1. intermetallic Lu4NiGa12 [Im-3m, no. 229]: r²SCAN (remark: metallic, and in good metals electrons carry most of the heat) B/G ratio 1.51, compressional wave velocity 4.35 km/s, transverse sound velocity 2.58 km/s, average elastic wave velocity vm 2.86 km/s, T_Debye 329 K, amorphous limit of the lattice thermal conductivity 0.79 W/mK
2. intermetallic Sr2Au7Zn12 [P-6, no. 174]: r²SCAN (remark: metallic, and in good metals electrons carry most of the heat) B/G ratio 3.90, compressional wave velocity 3.34 km/s, transverse sound velocity 1.46 km/s, average elastic wave velocity vm 1.65 km/s, T_Debye 187 K, amorphous limit of the lattice thermal conductivity 0.51 W/mK
3. intermetallic Hf2Ir [Fd-3m, no. 227]: r²SCAN (remark: metallic, and in good metals electrons carry most of the heat) B/G ratio 3.16, compressional wave velocity 3.91 km/s, transverse sound velocity 1.85 km/s, average elastic wave velocity vm 2.08 km/s, T_Debye 229 K, amorphous limit of the lattice thermal conductivity 0.58 W/mK
4. GeTe (germanium(II) telluride) [R-3m, no. 166]: r2SCAN+rVV10 B/G ratio 1.32, compressional wave velocity 3.12 km/s, transverse sound velocity 1.91 km/s, average elastic wave velocity vm 2.11 km/s, T_Debye 206 K, amorphous limit of the lattice thermal conductivity 0.41 W/mK [experimental value: GeTe (R3m): longitudinal speed of sound 3.3 km/s (polycrystal, resonant ultrasound spectroscopy), mean speed of sound 2.19 km/s (polycrystal, 295 K, ultrasonic pulse-echo); GeTe (rhombohedral, R3m): transverse speed of sound 1.959 km/s (ceramic, 300 K, ultrasonic flaw detector), Debye temperature 215.3 K (ceramic, 300 K, from elastic constants, derived from ultrasonic sound velocities)]